Calculated properties

formula; symmetry; case; method; remark; result; observed
film of AgCuS(010) on AlInP2(001) [zincblende (100)]; -; -; r²SCAN+rVV10; -; "ideal work of separation (W_sep) 0.879 J/m2; minimum atom–atom distance between film and substrate 2.49 Å; interface dipole Δ 0.690 eV"; -
CoAlCrBSe6; P3; -; r²SCAN+rVV10; -; "mass per unit volume 5.09 g cm⁻³; formation energy ΔE_cp relative to the most competing phases 78 meV/atom; cohesive energy per atom 4.05 eV per atom; Fermi-level density of states 0.26 per eV per atom"; -
BaLaS2; P63/mmc; -; r²SCAN+rVV10; -; E_f -2.41 eV per atom; -
PdAl4Si; I41/amd; -; r2SCAN; -; "bare conduction-electron plasma energy E_p 3.96 eV; energy of the lowest plasmon mode 16.38 eV; percentage of solar radiation absorbed by an opaque slab 41 %; visible light transmittance of a 10 nm film 10 %; hyperbolic spectral bandwidth Δ(ħω) 0.00 eV; mean interband ε″ (800–2500 nm) 24"; -
Sr2InMoO6; I4/mmm; -; r²SCAN+U; -; "E_hull 48 meV/atom; mass per unit volume 5.95 g cm⁻³"; -
Ca2Lu2Sn2O; I4/mmm; -; r2SCAN; -; N(E_F) with SOC 0.06 per eV per atom; -
LaY2Rh; Cmcm; -; r2SCAN; -; "magnetisation μ_0M 0.080 T; DOS spin polarization at E_F 9 %"; -
Sc2V3Si4; P2_1/c; -; r2SCAN; -; "G-modulus 110 GPa; modulus of elasticity 261 GPa"; -
ZnGa2SnO6; P-3m1; -; rVV10; -; minimum optical phonon frequency ω_min at the Γ point (imaginary modes negative) 50.87 cm⁻¹; -
Pd4ZnAlI; P4/mmm; -; r2SCAN; -; "mass per unit volume 8.47 g cm⁻³; formation energy ΔE_cp relative to the most competing phases 174 meV/atom; cohesive energy per atom 3.70 eV per atom; Fermi-level density of states 0.25 per eV per atom"; -
NaAgZn2Cl6; C2/c; -; r²SCAN+rVV10; -; "EFG tensor eigenvalue V_zz for Zn -3.33 ×10²¹ V/m²; asymmetry parameter of the electric field gradient at Zn 0.71; modulus of the zinc nuclear quadrupole coupling e²Qq/h 9.83 MHz; frequency of the uppermost Zn NQR line 2.73 MHz"; -
CuAu6Al2; Fmmm; (001) face; r²SCAN+rVV10; -; E_surf 1.31 J/m2; -
MgIrZn; Imma; -; PBEsol; -; "D(E) averaged from about 0.2 eV below to about 0.2 eV above E_F 0.574 states/eV per atom; Hill-averaged shear modulus G_H 66.24 GPa; aggregate Young's modulus Y (VRH) 172.0 GPa; direction-averaged ω_p 4.938 eV; orientation-averaged ρλ product 11.66 10⁻¹⁶ Ω m²; Poisson's ratio from the Hill-averaged bulk and shear moduli 0.298"; -
Cu3Si; Pm-3m; -; LDA; -; "D(E) averaged from about 0.2 eV below to about 0.2 eV above E_F 0.284 states/eV per atom; average Fermi velocity 9.942 10⁵ m/s"; -
V6PtAu; Pm-3; -; r2SCAN; -; "first-neighbor distance r(V–V) 2.38 Å; first-neighbor distance r(V–Pt) 2.70 Å; first-neighbor distance r(V–Au) 2.71 Å"; -
NiRh4Pt7; P-3m1; -; r2SCAN; -; theoretical E_gap 0.00 eV; -
MgGa2H2F6; P-3m1; -; r²SCAN+rVV10; -; "EFG tensor eigenvalue V_zz for F 12.1 ×10²¹ V/m²; asymmetry parameter of the electric field gradient at F 0.02"; -
Er3BeCrS7; P6_3; -; r2SCAN; -; "electron effective mass in the ab plane 9.7 mₑ; c-axis electron effective mass 1.3 mₑ"; -
Sr2CoScO6; C2/m; -; r²SCAN+U; -; "Re ε_r at 633 nm wavelength 6.3; imaginary part of the dielectric function at 633 nm 5.2"; -
FePdP6; C2/m; -; r2SCAN; -; average volume per atom 15.4 Å³ per atom; -
NpPS4; I41/acd; -; r²SCAN shifted to the HSE06 gap; -; "refractive index at 589 nm (E ⊥ c) 2.41; index of refraction for c-polarized light (589 nm) 2.46"; -
HgZn6O7; R3; -; HSEsol; -; average volume per atom 12.2 Å³ per atom; -
BaCaGeS4; P2_1/m; mobile electrons; HSE06 with spin–orbit coupling; -; "absolute Seebeck coefficient S(T = 300 K) at doping level N = 1e+18 cm⁻³ -470 μV K⁻¹; absolute Seebeck coefficient S(T = 300 K) at doping level N = 1e+19 cm⁻³ -276 μV K⁻¹; absolute Seebeck coefficient S(T = 300 K) at doping level N = 1e+20 cm⁻³ -120 μV K⁻¹; absolute Seebeck coefficient S(T = 300 K) at doping level N = 1e+21 cm⁻³ -56 μV K⁻¹"; -
C4H12N2O10Se2V2; P2_1/c; -; r²SCAN+rVV10; -; "EFG tensor eigenvalue V_zz for N -2.70 ×10²¹ V/m²; asymmetry parameter of the electric field gradient at N 0.81; modulus of the nitrogen nuclear quadrupole coupling e²Qq/h 1.34 MHz; frequency of the uppermost N NQR line 1.27 MHz; EFG tensor eigenvalue V_zz for V -6.77 ×10²¹ V/m²; asymmetry parameter of the electric field gradient at V 0.54"; -
langbeinite-type Cs2Ni2Mo3O12; -; -; r²SCAN+U; -; average volume per atom 16.5 Å³ per atom; -
LaY6Pd3; Cmc2_1; -; r2SCAN; -; average volume per atom 27.7 Å³ per atom; -
ZrVO4F; C2/m; holes; r²SCAN with spin–orbit coupling; The holes are so heavy that they may hop rather than move in bands, which the calculation assumes; "maximum power factor divided by relaxation time at 300 K 11 ×10¹⁰ W/(m K² s); maximum power factor divided by relaxation time at 600 K 9.8 ×10¹⁰ W/(m K² s); maximum power factor divided by relaxation time at 900 K 8.6 ×10¹⁰ W/(m K² s)"; -
BaY2Si6; P6/mmm; -; r2SCAN; -; "interband ε_2 at 0.5 eV 68; interband ε_2 at 0.75 eV 65; interband ε_2 at 1 eV 54; interband ε_2 at 1.25 eV 45; interband ε_2 at 1.5 eV 30; interband ε_2 at 2 eV 15"; -
Au3NbTe4; Fmm2; -; perturbation theory (r²SCAN); -; electronic relative permittivity ε_el provided to AMSET 12.7; -
Co3TeO6; R3; -; HSE06; -; max. abs. magnetic moment per Co atom (within atomic spheres) 2.61 Bohr magnetons; ordered moment = 2.87 μB (for Co, 1.5 K, neutron powder diffraction)
Cs2TlCl5; Pnma; -; r²SCAN+rVV10; -; mean energy of the filled chlorine 3p states measured from the valence band edge -0.93 eV; -
InSn3Bi; Pnma; -; r²SCAN+rVV10; -; "modulus of the bismuth nuclear quadrupole coupling e²Qq/h 273 MHz; frequency of the uppermost Bi NQR line 44.8 MHz"; -